Simulation summary

1. beta-SnTe: GGA-PBEsol shear modulus (Hill average) 31.33 GPa, Young's modulus (Hill average) 77.18 GPa, elastic constant C11 139.5 GPa, elastic constant C12 2.17 GPa, elastic constant C44 17.37 GPa, Poisson's ratio (Hill average) 0.232; vs experimental value: shear modulus 20.8 GPa (isotropic average of measured elastic constants), Young's modulus 51.2 GPa (ultrasonic pulse echo), C11 112.5 GPa (298 K), C12 7.5 GPa (298 K), C44 9.7 GPa (single crystal), Poisson's ratio 0.267 (isotropic average of measured elastic constants)
2. Mg12Mn2GeO16 [I4/mmm]: r²SCAN+U volume 9.8 Å³ per atom
3. RbKGe2Cl6 [P2_1]: r²SCAN+rVV10 volume 27.7 Å³ per atom
4. BiTaO4 [P2/c]: r2SCAN meta-GGA electron effective mass 1.82 electron masses
5. CdCl2-type CdBr2, (0001) in-plane biaxial strain of -1.2%: rev-vdW-DF2 lowest optical phonon at the zone centre (negative if imaginary) 76.15 cm⁻¹, mean lattice thermal conductivity at 300 K 1.852 W/(m K), lattice thermal conductivity across the c axis at 300 K 2.399 W/(m K), lattice thermal conductivity along the c axis at 300 K 0.757 W/(m K), mean lattice thermal conductivity at 300 K with a single isotope of each element 1.859 W/(m K)
6. Ga2GeSe2 [P3m1]: r²SCAN+rVV10 calculated least direct gap 0.75 eV
7. MgGeN2 [R-3m], +0.8% [0001] uniaxial strain: GGA-PBE static dielectric constant 24.7
8. Eu2PO3N [Cmc2_1]: r²SCAN+rVV10 largest atomic moment 6.68 μB, magnetisation 1.62 T, lead of parallel spins over the best other order 13 meV per magnetic atom